DFT results

* NdCuS₂ (#14), neodymium-site magnesium (Mg_Nd), in the growth that favours it most: r2SCAN with HSE06 band edges formation energy (EF = Eg/2) 0.80 eV
* B2 CsBr, -2.4% biaxial strain in the (110) plane: GW (G₀W₀@r2SCAN) calculated band gap Eg 7.0 eV; vs experiment: unstrained CsBr (Pm-3m): band gap = 7.3 eV